rhombohedral Sb2Se3 | r2SCAN+rVV10 | Pugh's ratio B/G: 1.61 | longitudinal speed of sound: 3.33 km s⁻¹ | S-wave velocity VS: 1.94 km s⁻¹ | average elastic wave velocity vm: 2.16 km s⁻¹ | Debye temperature: 213 K | amorphous limit of the lattice thermal conductivity: 0.44 W/mK; vs measured: Sb2Se3 (Pnma): Debye temperature = 177.1 K (calorimetric, PPMS relaxation calorimetry)